Computed values

- CdPd₂(PO₄)₂ (No. 70): r²SCAN formation energy -1.7 eV/atom
- Li₂Si₃O₇ (No. 57): r2SCAN shifted to the HSE06 gap onset of direct absorption at 1 per μm 7.61 eV, calculated onset above band gap 0.42 eV, onset of direct absorption at 10 per μm 9.00 eV, direct absorption at 589 nm 0.00 per μm, efficiency of an ideal solar cell 0.5 μm thick by direct absorption 0.0 %
- ZnAl2S4 (I-42m): r²SCAN highest polar longitudinal frequency 527 cm-1
- Tl₂CdCoF₆ (No. 166): r2SCAN+U formation energy -2.2 eV/atom
- HfTa(AsO₄)₃ (No. 161): r²SCAN (remark: has imaginary modes) most imaginary phonon frequency -22 cm-1, highest phonon frequency 1068 cm-1
- LiCuO (No. 139): HSEsol calculated least direct gap 2.99 eV, density 4.33 g/cm³, energy above competing phases -13 meV/atom
- SnCl₃Br (No. 31): rev-vdW-DF2 (remark: doubtful: two programs disagree under rev-vdW-DF2) volume 33 Å³/atom
- CdMoTeO₆ (No. 113): HSE electronic permittivity 4.26, refractive index 2.07, birefringence 0.204, reflectance below the gap 0.121, electronic polarisability 15.5 Å³ per formula unit [experiment: size of the birefringence = 0.2868 (at 514 nm, optically negative, ordinary less extraordinary index)]
- MnFe3Ir12 (P4/mmm): r²SCAN volume 14 Å³/atom
- MnTi₃Sn₂(PO₄)₆ (No. 146): r2SCAN+U elastic constant (C11) 95.6 GPa, elastic constant (C12) 4.4 GPa, elastic constant (C13) 37.3 GPa, elastic constant (C33) 120 GPa, elastic constant (C44) 43.6 GPa, elastic constant (C14) -3.2 GPa
- PdGa₂ (No. 64): r²SCAN absorption of a small sphere in water (400 to 700 nm) 17 μm²/μm³, absorption of a small sphere in water (700 to 1350 nm) 3.0 μm²/μm³
- Li₂Sr₄Al₂Ta₂ON₈ (No. 14): r²SCAN bulk modulus 88 GPa
- Cu₂Al₂SeS₃ (No. 5): r²SCAN rms displacement at 298 K (Cu, a) 0.122 Å, rms displacement at 298 K (Cu, b) 0.123 Å, rms displacement at 298 K (Cu, c) 0.121 Å, rms displacement at 298 K (Al, a) 0.089 Å, rms displacement at 298 K (Al, b) 0.090 Å, rms displacement at 298 K (Al, c) 0.091 Å
- CsNaAg₂Se₂ (No. 164): r2SCAN+rVV10 nearest neighbours (Ag–Se) 2.65 Å, nearest neighbours (Na–Ag) 3.04 Å, nearest neighbours (Cs–Se) 3.68 Å
- Sc2MgIr4Ga (P4/mmm): r²SCAN states at the Fermi level per eV per atom of its element (Sc 3d) 0.32, states at the Fermi level per eV per atom of its element (Ir 5d) 0.21, states at the Fermi level per eV per atom of its element (Ga 4s) 0.025, states at the Fermi level per eV per atom of its element (Ga 4p) 0.32
- Sr3Ta2O8 (C2/c): HSE calculated band gap 5.6 eV